First-principles data

1. CaSb2TiO6 (R3): r²SCAN (remark: doubtful: two programs disagree under PBEsol) m_h* (harmonic average over directions) 4.062 m_0
2. Y3ZrRh4 (P4/mmm): r²SCAN unscreened plasma energy ħω_pl 4.1 eV, root-mean-square Fermi velocity 0.51 ×10⁶ m/s, N_↑(E_F) + N_↓(E_F) 0.48 per eV per atom, electron-phonon interaction constant λ_el-ph 0.22, λ_tr 0.24, λ_tr-weighted median phonon energy 11 meV
3. yttrium bismuth ruthenium oxide YBiRu2O7 (Imma): r²SCAN (remark: One compound that might be among its lowest competing phases, Bi15Ru16O55 (from the Materials Project, space group Cm, with 172 atoms in its primitive cell), went uncalculated, so the energy above the hull may be too low) energy above the ground-state hull 7 meV/atom
4. GeHf2Te3 (P-3m1): r²SCAN heat of formation -0.25 eV atom⁻¹
5. zirconium diboride (10-11) [P6/mmm]/gallium phosphide (110) [F-43m] interface: r²SCAN+rVV10 (remark: this method failed a lab check: work of separation) work of separation 1.90 J/m^2
6. Ba2Pt4InSn intermetallic (P-3m1): r²SCAN theoretical band gap with SOC 0.00 eV
7. Y2RuGa intermetallic (P4/mmm): r²SCAN resistivity × MFP, worst axis 16.0 ×10⁻¹⁶ Ω m²
8. Cu3AsSe4 (P-43m): HSE theoretical band gap 0.00 eV; vs measured: Cu3AsSe4 (I-42m): band gap = 0.88 eV (298 K)